{"formula": "MgPbSnTe3", "sg": "P3m1", "case": "+1.5% uniaxial strain along [0001]", "xc": "hybrid DFT (HSE06)", "volume [Å³/atom]": 31.1}
{"formula": "gallium bismuthide", "sg": "No. 129", "xc": "r2SCAN+rVV10", "volume [Å³/atom]": 26.9}
{"formula": "BaZrP2O8", "sg": "P-3m1", "xc": "DFT (PBEsol)", "volume [Å³/atom]": 14.9}
{"formula": "BaBF5", "sg": "No. 31", "xc": "DFT (r2SCAN)", "volume [Å³/atom]": 13.5}
{"formula": "WC-type tantalum nitride", "case": "-0.75% isotropic strain within the (10-10) plane", "xc": "PET-MAD-S 1.6 (machine-learned potential)", "volume [Å³/atom]": 10.6, "experiment": "unstrained TaN (P-6m2): volume 10.78 Å³/atom (diffraction)"}
{"formula": "TlK2Cl3", "sg": "No. 71", "xc": "DFT (PBEsol)", "volume [Å³/atom]": 30.9}
{"formula": "Ga8Rh2Ni3", "sg": "No. 65", "xc": "DFT (r2SCAN)", "volume [Å³/atom]": 14.7}
{"formula": "ZrCuP2", "sg": "No. 129", "case": "under 6 GPa pressure", "xc": "PET-OMat-S (machine-learned potential)", "volume [Å³/atom]": 14.4}
{"formula": "terbium phosphate", "sg": "No. 141", "xc": "DFT (LDA)", "volume [Å³/atom]": 11.7, "experiment": "volume 12.13 Å³/atom (diffraction)"}
{"formula": "VSr4O6", "sg": "No. 139", "xc": "hybrid DFT (HSE06)", "volume [Å³/atom]": 14.7}
{"formula": "Pt3Ga2GeSi3", "sg": "Imm2", "xc": "DFT (r2SCAN)", "volume [Å³/atom]": 16.7}
{"formula": "CdI3", "sg": "No. 5", "xc": "r2SCAN+rVV10", "volume [Å³/atom]": 41.0}
{"formula": "CsW2O6", "sg": "Fd-3m", "xc": "DFT (r2SCAN)", "volume [Å³/atom]": 15.3}
{"formula": "NiYCsCl6", "sg": "No. 149", "xc": "r2SCAN+U+rVV10", "volume [Å³/atom]": 32.0}
{"formula": "GaCu3F8", "sg": "No. 4", "xc": "r2SCAN+U", "volume [Å³/atom]": 12.0}
{"formula": "AlTi2Ho", "sg": "No. 57", "xc": "DFT (r2SCAN)", "volume [Å³/atom]": 20.2}
{"formula": "Ni4Co4Fe", "sg": "No. 139", "xc": "DFT (r2SCAN)", "volume [Å³/atom]": 10.7}
{"formula": "Fe4ErSi2", "sg": "No. 58", "xc": "DFT (r2SCAN)", "volume [Å³/atom]": 14.0}
{"formula": "HgCd3S2Te2", "sg": "No. 156", "xc": "hybrid DFT (HSE06)", "volume [Å³/atom]": 30.3}
{"formula": "red lead", "sg": "No. 14", "xc": "rev-vdW-DF2", "volume [Å³/atom]": 18.9, "experiment": "Pb3O4 (Pbam): volume 18.21 Å³/atom (240 K, diffraction)"}
{"formula": "Ga3Ir2Y2", "sg": "No. 12", "xc": "DFT (r2SCAN)", "volume [Å³/atom]": 18.8}
{"formula": "AgCuIn4", "sg": "C2/m", "xc": "PET-OMat-S (machine-learned potential)", "volume [Å³/atom]": 22.2}
{"formula": "Sr4Ba2N3H3", "sg": "No. 12", "case": "+1% isotropic strain within the (010) plane", "xc": "HSE03", "volume [Å³/atom]": 21.0}
{"formula": "AlB2-type tantalum diboride", "xc": "optB86b-vdW", "volume [Å³/atom]": 9.2, "experiment": "volume 8.98 Å³/atom (diffraction)"}